LaF3 in Pmmn | r2SCAN meta-GGA | V$_{zz}$(La) -7.57 ×10²¹ V/m² | EFG asymmetry parameter η at the La site 0.07 | magnitude of e²qQ/h at the La site 37.7 MHz | highest NQR transition frequency for La 8.08 MHz [measured: LaF3 (P-3c1): field gradient asymmetry = 0.82 (for La, by nuclear magnetic resonance, on a powder), quadrupole coupling = 15.9 MHz (for La, for ¹³⁹La, by nuclear magnetic resonance, on a powder)]
Sc$_4$SiN$_2$S in P$\bar{6}$m2 | HSE06 hybrid DFT | computed E$_{gap}$ 0.0 eV